| Formula | Space group | Case | Method | Remark | Result | experiment |
|---|---|---|---|---|---|---|
| tremolite Ca2Mg5Si8O24H2 | - | - | r²SCAN | - | high-frequency dielectric constant 2.63 | - |
| InTi2ScC | P4/mmm, no. 123 | - | r²SCAN | - | fractional change in magnetic moment per fractional change in volume 3.88; inverse volume compressibility 132 GPa | - |
| Zn5Zr2Sc | I4/mmm, no. 139 | - | r²SCAN | - | real part of the dielectric function at 633 nm 6.3; imaginary part of the dielectric function at 633 nm 18 | - |
| YNi2 | Fd-3m | - | r²SCAN | - | volume 15.1 Å³ per atom | volume 15.26 Å³/atom (diffraction) |
| baddeleyite-type hafnium(IV) oxide | - | S-on-O substitution next to a Ti-on-Hf substitution | HSE | S_O–Ti_Hf(+6) may not be converged; the host may rearrange around S_O–Ti_Hf(+6) | metastable (6+/5+) transition level above the valence band 1.74 eV; metastable (6+/5+) transition level below the conduction band 3.94 eV | - |
| Al0.5625Ga0.4375N/GaN on GaN(0001) | - | - | HSE06 with spin–orbit coupling | - | barrier height for electrons going from the first layer to the second layer -0.648 eV; calculated energy gap of the first layer 4.22 eV; calculated energy gap of the second layer 3.22 eV | - |
| calcium magnesium silicide | Pnma, no. 62 | Si vacancy defect | r2SCAN with HSE06 band edges | further charges may be stable | (2+/+) double donor level above the valence band 0.24 eV; (2+/+) double donor level below the conduction band 0.05 eV; (+/0) donor level above the valence band 0.28 eV; (+/0) donor level below the conduction band 0.01 eV | - |
| P63/mmc Ta2AlC(0001) on P63mc AlN(0001)B, fit 2 | - | - | r2SCAN+rVV10 with HSE06 band edges | this method failed a lab check: a barrier's change between two metals on one substrate | electron injection barrier 2.86 eV; hole injection barrier 2.79 eV | - |
| Ta2AgYTe6 | P-1, no. 2 | - | r2SCAN+rVV10 | - | formation energy from the elements -0.64 eV/atom | - |
| Sc4Sb2AsTe | P2/m | - | r²SCAN | - | stiffness coefficient c44 60.1 GPa; stiffness coefficient c55 60.3 GPa; stiffness coefficient c66 46.6 GPa; stiffness coefficient c15 -17.8 GPa; stiffness coefficient c25 17.2 GPa; stiffness coefficient c35 -0.5 GPa | - |
| AlxGa1−xN (x = 0.625)/AlxGa1−xN (x = 0.75) on a (0001) AlN substrate | - | - | HSE06 with spin–orbit coupling | this method failed a lab check: barrier for holes | barrier height for holes going from the first layer to the second layer 0.153 eV | - |
| C20H24N8O6S6 | P-1, no. 2 | - | r2SCAN+rVV10 | - | conduction-band effective mass 6.70 m_e | - |